Calculated properties

With GGA-PBEsol, we obtain for O2Si (Ama2, No. 40) an atomic volume of 15.3 Å^3/atom. Experiment gives O2Si (P3221) a volume of 12.58 Å³/atom (298 K, diffraction).
With r²SCAN, we obtain for CoGa4Rh2 (R-3m, No. 166) an atomic volume of 14.4 Å^3/atom.
With r²SCAN, we obtain for PtSc2Zn (Fm-3m, No. 225) an atomic volume of 17.9 Å^3/atom.
Calculations on Hf5La3N10Y2 (R3m, No. 160) with r²SCAN yield an atomic volume of 13.8 Å^3/atom.
With rSCAN, we obtain for SnZrO3 (P4mm) (-1% uniaxial strain along [110]) an atomic volume of 14.3 Å^3/atom.
With r²SCAN, we obtain for BaO2Se2SrZn2 (P3m1, No. 156) an atomic volume of 21.8 Å^3/atom.
With GGA-PBEsol, we obtain for GaIn4P5 (R3m, No. 160) an atomic volume of 24.3 Å^3/atom.
Calculations on Cu5InSe4 (P21, No. 4) with r²SCAN+rVV10 yield an atomic volume of 19.2 Å^3/atom.
With SCAN+rVV10, we obtain for Ag2S8SnY2Zr (C2/m, No. 12) an atomic volume of 23.4 Å^3/atom.
Calculations on Pd4SeTe7 (P3m1, No. 156) with HSE yield an atomic volume of 23.9 Å^3/atom.
With r²SCAN, we obtain for NaLiSc2F8 (Cmmm) an atomic volume of 12.6 Å^3/atom.
With r²SCAN+rVV10, we obtain for Cd3In2S3Se3 (R3, No. 146) an atomic volume of 27.7 Å^3/atom.